Calculations on AlNb(PO4)2(SO4) (Cc) with r2SCAN meta-GGA yield a hole mass (along c) of 2.4 m_e and a hole mass (along b) of 3.1 m_e.
With r²SCAN+U, we obtain for Cu3ZnBeO5 (Cm) a shear modulus of 37 GPa and a Young's modulus of 103 GPa.
Calculations on Fe12As5 (R32) with r²SCAN+rVV10 yield an energy of formation of -0.01 eV/atom.
With r2SCAN meta-GGA, we obtain for La2NiIr2 (Immm) (remark: metallic, and in good metals electrons carry most of the heat) an electronic thermal conductivity by Wiedemann Franz at 300 K of 19 W/(m K), a bulk over shear modulus of 4.88, a longitudinal sound speed of 3.61 km/s, a transverse sound speed of 1.45 km/s, a mean sound speed of 1.64 km/s, a Debye temperature of 177 K and a minimum lattice thermal conductivity of 0.48 W/(m K).
With DFT-LDA, we obtain for Ca2InSbO6 (C2/m) ((100) in-plane biaxial strain of -1.6%) a computed band gap of 2.29 eV. As measured, unstrained Ca2InSbO6 (P21/c) has a band gap of 4.5 eV (powder, diffuse reflectance).
With r2SCAN meta-GGA, we obtain for a single bismuth impurity atom in L12 FeNi3 (Pm-3m) (remark: it replaces Fe) a heat of solution at saturation of 1.67 eV and a change of volume of 11.8 Å³ per solute atom.
With PET-MAD-S 1.6 (machine-learned potential), we obtain for SnGeSc4Te8 (R3m) an elastic constant C44 of 6.71 GPa, a Poisson's ratio (Hill average) of 0.387, a longitudinal speed of sound in a polycrystal of 3.295 km/s, a transverse speed of sound in a polycrystal of 1.415 km/s and an elastic Debye temperature of 148.0 K.
Calculations on AgMn2GaTe4 (I-42m) (in the unit cell of AgZn2GaTe4) with MACE-MPA-0 (machine-learned potential) (remark: without LO-TO splitting) yield a top optical phonon of 190 cm-1.